DFT results

Crystal  Symmetry  System  Functional  Computed bandgap [eV]  experiment
Ba<sub>4</sub>AsTe<sub>2</sub>I  I4/mmm  -  DFT-HSE06  1.4  -
CsAgSiF<sub>6</sub>  P312  -  DFT-HSE06  5.5  -
Ba<sub>2</sub>Pd<sub>2</sub>Si<sub>3</sub>Ge<sub>3</sub>  C2  -  DFT-HSE06  0.0  -
Y<sub>3</sub>Ru<sub>2</sub>Sn  P4/mmm  -  DFT-r2SCAN  0.0  -
Mn<sub>3</sub>Ge  P6<sub>3</sub>/mmc  at p = 8 GPa  DFT-PBEsol  0.0  Mn3Ge (phase not stated) at ambient pressure: band gap 0 eV (a metal, no gap)
YZr<sub>2</sub>N<sub>3</sub>  I4/mmm  -  MS-B86bl  0.0  -
rock salt CaTe  Fm-3m  -  GW (G0W0 from r2SCAN)  3.2  optical gap 4.1 eV
TaIr2Co  Ama2  -  DFT-PBEsol  0.0  -